First-principles data

Crystal & Space group & Functional & Result & lab value \\
\hline
intermetallic HfTi$_{5}$ & P$\bar{6}$2m & r2SCAN & E above hull 39 meV atom⁻¹; cohesive energy per atom 4.93 eV/atom; density of states at the Fermi level 0.89 per eV per atom; unrenormalised electronic heat capacity coefficient 12.60 mJ/(mol K²); ρ 6.37 g/cm^3; formation energy with SOC 0.028 eV/atom & - \\
intermetallic Y$_{3}$PdGa$_{5}$ & P$\bar{6}$2m & r2SCAN & E above hull 2 meV atom⁻¹; cohesive energy per atom 4.23 eV/atom; density of states at the Fermi level 0.26 per eV per atom; unrenormalised electronic heat capacity coefficient 5.58 mJ/(mol K²); ρ 6.75 g/cm^3 & - \\
Co4ZnGe6 & I-42m & r2SCAN & E above hull 52 meV atom⁻¹; cohesive energy per atom 4.00 eV/atom; density of states at the Fermi level 0.23 per eV per atom; unrenormalised electronic heat capacity coefficient 5.9 mJ/(mol K²); ρ 7.73 g/cm^3 & - \\
HoCo6Ge6 & P6/mmm & r2SCAN & E above hull 73 meV atom⁻¹; density of states at the Fermi level 0.23 per eV per atom; unrenormalised electronic heat capacity coefficient 7.2 mJ/(mol K²); ρ 9.19 g/cm^3; net moment of the non-4f electrons 0.00 μB per formula unit & - \\
CeCoOSe$_{2}$ & C2/m & r2SCAN & E above hull 66 meV atom⁻¹; cohesive energy per atom 5.11 eV/atom; density of states at the Fermi level 0.55 per eV per atom; unrenormalised electronic heat capacity coefficient 6.50 mJ/(mol K²); ρ 7.07 g/cm^3 & - \\
TiVB3 & Cmcm & r2SCAN & E above hull 21 meV atom⁻¹; cohesive energy per atom 6.60 eV/atom; density of states at the Fermi level 0.15 per eV per atom; unrenormalised electronic heat capacity coefficient 1.80 mJ/(mol K²); ρ 5.02 g/cm^3 & - \\
ScPdSi & P-62m & r2SCAN & E above hull 0.0 meV atom⁻¹; cohesive energy per atom 5.27 eV/atom; density of states at the Fermi level 0.54 per eV per atom; unrenormalised electronic heat capacity coefficient 3.78 mJ/(mol K²); ρ 6.08 g/cm^3 & ScPdSi (Pnma): Sommerfeld coefficient 4.89 mJ/(mol K²) (from 1.9 to 6 K, from the heat capacity, on a polycrystal) \\
intermetallic Mo$_{2}$FePt & P4/mmm & r2SCAN & E above hull 132 meV atom⁻¹; cohesive energy per atom 5.46 eV/atom; density of states at the Fermi level 0.70 per eV per atom; unrenormalised electronic heat capacity coefficient 6.60 mJ/(mol K²); ρ 12.89 g/cm^3; formation energy with SOC -0.052 eV/atom & - \\
MgAgAuGa & F-43m & r2SCAN & E above hull 65 meV atom⁻¹; cohesive energy per atom 2.98 eV/atom; density of states at the Fermi level 0.21 per eV per atom; unrenormalised electronic heat capacity coefficient 1.96 mJ/(mol K²); ρ 9.80 g/cm^3; formation energy with SOC -0.278 eV/atom & - \\
strontium palladium oxide (SrPd$_{2}$O$_{4}$) & I4$_{1}$/a & r2SCAN & E above hull 48 meV atom⁻¹; cohesive energy per atom 4.36 eV/atom; density of states at the Fermi level 0.34 per eV per atom; unrenormalised electronic heat capacity coefficient 5.60 mJ/(mol K²); ρ 6.52 g/cm^3 & - \\
intermetallic TiPdIn$_{2}$ & P4/mmm & r2SCAN & E above hull 36 meV atom⁻¹; cohesive energy per atom 3.81 eV/atom; density of states at the Fermi level 0.41 per eV per atom; unrenormalised electronic heat capacity coefficient 3.92 mJ/(mol K²); ρ 8.71 g/cm^3 & - \\
intermetallic MgHfNi$_{2}$ & Fm$\bar{3}$m & r2SCAN & E above hull 51 meV atom⁻¹; cohesive energy per atom 4.67 eV/atom; density of states at the Fermi level 0.63 per eV per atom; unrenormalised electronic heat capacity coefficient 5.96 mJ/(mol K²); ρ 9.08 g/cm^3; formation energy with SOC -0.330 eV/atom & - \\